| Formula | Symmetry | Case | Theory | Remark | Result | measured |
|---|---|---|---|---|---|---|
| InTiF6 | P-1, triclinic | - | HSE06 | - | clamped-ion dielectric permittivity ε(∞) 2.22; optical index n 1.49; birefringence Δn 0.018; normal-incidence reflectance below the band gap 0.039; electronic dipole polarizability 7.82 Å³ per formula unit | - |
| C14H38N8NiO12 | P-1, triclinic | - | r2SCAN+rVV10 | - | net magnetization 0.040 T | - |
| Cr5Os | P4/mmm, tetragonal | - | r2SCAN | - | mean imaginary part of the interband dielectric function from 800 to 2500 nm 26 | - |
| Fm-3m Cs2GeF6(111) on R-3m Sb2Te3(0001) | - | - | r2SCAN+rVV10 | - | ideal work of separation 0.17 J/m2; shortest interatomic distance across the interface 3.50 angstrom; interface dipole -0.24 eV | - |
| Cu3VTe3S | R3m, rhombohedral | - | r2SCAN | - | total (electronic + ionic) dielectric constant 10.1 | - |
| TiMnFePt | F-43m, cubic | (001) in-plane biaxial strain of +0.75% | rVV10 | - | net spin moment 1.24 μB per atom | - |
| Ca7Ge3N2 | Cmmm, orthorhombic | - | r2SCAN | - | absorption cross section per unit volume of a small sphere in water from 400 to 700 nm 12 μm²/μm³; absorption cross section per unit volume of a small sphere in water from 700 to 1350 nm 3.1 μm²/μm³ | - |
| NiPtZn2 | P4/mmm | - | r2SCAN | - | ε_1 at 633 nm -7.1; imaginary part of the dielectric function at 633 nm 17 | - |
| Nb3Se | Pm-3n, cubic | - | HSE06 | - | atomic volume 16.5 Å3/atom | - |
| chalcopyrite CuGaTe2 | - | tellurium-on-gallium antisite defect | r2SCAN+rVV10 with HSE06 band edges | - | (+/0) CTL above the VBM 0.36 eV; (+/0) CTL below the CBM 1.03 eV; (0/−) CTL above the VBM 0.74 eV; (0/−) CTL below the CBM 0.65 eV; (−/2−) CTL above the VBM 1.24 eV; (−/2−) CTL below the CBM 0.15 eV | - |
| Sr4Sn3O10 | I4/mmm, tetragonal | - | r2SCAN | - | calculated lowest direct bandgap including spin-orbit interaction 3.16 eV | - |
| Ta4Cr3 | P6/mmm, hexagonal | - | r2SCAN | - | calculated E_g (with SOC) 0.00 eV | - |
| dreyerite (BiVO4) | - | ε_biax = +2.25% in the (001) plane, all other strains zero | PBEsol | - | frequency of the lowest Γ-point optical mode (negative values denote imaginary frequencies) 34.42 cm^-1 | - |
| Ba4CrSn3O12 | Im-3m | - | r2SCAN+U | - | hull distance 47 meV/atom; mass density 7.02 g/cm³; spin-orbit-corrected formation energy per atom -2.528 eV/atom | - |
| zinc-blende LiCl | - | - | SCAN+rVV10 | - | atomic volume 19.8 Å3/atom | LiCl (Fm-3m): volume = 17.00 Å³/atom (diffraction) |
| Yb2RuH6 | Fm-3m, cubic | Mössbauer hyperfine parameters of 99Ru | r2SCAN | - | Ru isomer shift relative to Ru metal -0.15 mm/s; ruthenium nuclear quadrupole coupling e²Qq 0.00 mm/s | - |
| Ba4CaSe5 | R-3m, rhombohedral | - | r2SCAN+rVV10 | without LO-TO splitting | ω_max(Γ) 218 cm^-1 | - |
| In4AlPSb4 | I-4m2, tetragonal | - | PET-OMAD-S (machine-learned potential) | - | elastic stiffness c44 29.39 GPa; ν (Hill average) 0.291; empirical Vickers hardness estimate 3.349 GPa; longitudinal acoustic velocity (polycrystalline average) 3.768 km/s; aggregate shear-wave velocity V_S 2.045 km/s; Debye temperature derived from elastic moduli 215.2 K | - |
| Ca4Bi2Sb | I-42d | - | r2SCAN+rVV10 | - | imaginary dielectric function ε_2 (interband only) at 3 eV 12; imaginary dielectric function ε_2 (interband only) at 5 eV 8.7 | - |
| Ta7B2 | Pmc21 | no spin | r2SCAN | - | atomic volume 15.1 Å3/atom | - |
| Zn9Ga4Te11 | Cm, monoclinic | gap: HSE06, wavelength: 589, thickness: 500 | an independent-particle absorption spectrum (r2SCAN, shifted to HSE06's gap) | - | calculated offset of the absorption edge above E_g 0.10 eV; index of refraction at 589 nm 3.30; optical anisotropy Δn (589 nm) 0.197 | - |
| Fm-3m Ar(100) on Fm-3m PrN(100), fit 2 | - | - | r2SCAN+rVV10 | - | ideal work of separation 0.136 J/m2; shortest interatomic distance across the interface 3.39 angstrom; interface dipole -0.624 eV | - |
| Cr3RhTe8 | R-3m | - | r2SCAN+rVV10 | - | E_form -0.34 eV/atom | - |
| BaSrMnTe3 | Cmcm, orthorhombic | - | HSE06 | - | clamped-ion dielectric permittivity ε(∞) 5.86; optical index n 2.42; birefringence Δn 0.076; normal-incidence reflectance below the band gap 0.172; electronic dipole polarizability 31.5 Å³ per formula unit | - |
| BaPdSn3 | I4mm, tetragonal | - | r2SCAN | - | modulus of elasticity in shear 28 GPa; Young's modulus 72 GPa | - |
| Ca4Mg3H14 | P-62m, hexagonal | - | r2SCAN with spin–orbit coupling | - | spin splitting ΔE_VB 0.00 meV; conduction band spin-splitting energy 0.00 meV | - |
| Ag6Au2Al | C2/m | - | r2SCAN | - | total DOS at the Fermi energy calculated with SOC 0.26 per eV per atom | - |
| Y3PtZn3 | Imm2, orthorhombic | - | r2SCAN | - | modulus of elasticity in shear 26.3 GPa; Young's modulus 70.4 GPa; Poisson's ratio 0.34; mass density 7.07 g/cm³; bulk modulus (K) 70.9 GPa; universal anisotropy 0.60 | - |
| CsKPbBr4 | I4mm, tetragonal | - | r2SCAN with spin–orbit coupling | - | spin splitting ΔE_VB 15 meV; valence-band linear Rashba/Dresselhaus spin-splitting coefficient 0.49 eV Å; conduction band spin-splitting energy 30 meV; spin-splitting parameter α of the conduction band 0.95 eV Å | - |
| Ti3CuGa2 | Cmmm, orthorhombic | - | r2SCAN | - | modulus of elasticity in shear 66.3 GPa; Young's modulus 169 GPa; Poisson's ratio 0.28; mass density 6.31 g/cm³; bulk modulus (K) 126 GPa; universal anisotropy 1.5 | - |
| PNO | Cc | +1.5% biaxial strain in the (001) plane | PBEsol | - | frequency of the lowest Γ-point optical mode (negative values denote imaginary frequencies) 200.8 cm^-1; directionally averaged lattice thermal conductivity κ_L at 300 K 37.68 W/(m K); isotropic average of the lattice thermal conductivity tensor at 300 K in the absence of isotopic disorder 37.71 W/(m K) | - |
| Rb2PbBe2F8 | R-3m, rhombohedral | - | r2SCAN | - | E_form -3.20 eV/atom | - |